Calculated properties

defect chalcopyrite zinc gallium telluride (ZnGa2Te4) in I-4 by r²SCAN+rVV10, harmonic => r²SCAN maximum phonon frequency ω_max 226 cm-1, entropy of lattice vibrations at 298 K at the r2SCAN level 287.7 J/(mol K), r2SCAN most negative phonon frequency (0 if no imaginary modes) 0 cm-1, r2SCAN rms vibrational amplitude of Te per Cartesian direction at 0 K 0.0403 angstrom, tellurium phonon band centre ω_av (r2SCAN) 109 cm-1, tellurium mean force constant ⟨F⟩ calculated with r2SCAN 113 N/m
KBa4Bi3O in I4/mcm by r²SCAN+rVV10 => phonon contribution to the entropy (T = 50 K) 96.3 J/(mol K), phonon contribution to the entropy (T = 100 K) 208.8 J/(mol K), phonon contribution to the entropy (T = 200 K) 347.4 J/(mol K), phonon contribution to the entropy (T = 298 K) 433.8 J/(mol K), phonon contribution to the entropy (T = 600 K) 587.7 J/(mol K), phonon contribution to the entropy (T = 1000 K) 702.0 J/(mol K)
Sr8PtAg2 in C2/m by r2SCAN meta-GGA => E above hull 39 meV/atom, E_coh per atom 2.63 eV per atom, N(E_F) 0.74 per eV per atom, bare Sommerfeld coefficient 19.1 mJ/(mol K²), ρ 3.87 g/cm3, formation energy with SOC -0.277 eV per atom
CaGe3 in I4/mmm by r²SCAN with the coupling to phonons => Sommerfeld coefficient γ (r2SCAN, SOC-corrected where applicable) 6.49 mJ/(mol K²); vs lab value: Sommerfeld coefficient 6.32 mJ/(mol K²) (from the heat capacity)